DFT results

Within PET-OMat-S (machine-learned potential), Pt3Au7 [No. 38] is found to have a formation energy of 0.02 eV per atom.
Within r²SCANh, alpha-SnS [Pnma] is found to have a formation energy of -0.48 eV per atom. Measurements on it find a formation enthalpy of -110 kJ/mol, or -0.57 eV/atom (298 K, thermochemical tables).
ScInS2 [No. 166] was studied in rSCAN (remark: doubtful: it includes the strain energy of another functional's geometry), where its formation energy equals -1.53 eV per atom.
Y3Zn3Ge [No. 44] was studied in r2SCAN, where its formation energy equals -0.54 eV per atom.
Re2GaC [P63/mmc] was studied in PBEsol, where its formation energy equals 0.29 eV per atom.
Within r2SCAN, Ca8P5H [I-4] is found to have a formation energy of -1.24 eV per atom.
ordered ScP0.8As0.2 [No. 71] was studied in MS0, where its formation energy equals -1.58 eV per atom.
Ga7Al4As11 [Imm2] was studied in r2SCAN, where its formation energy equals -0.51 eV per atom.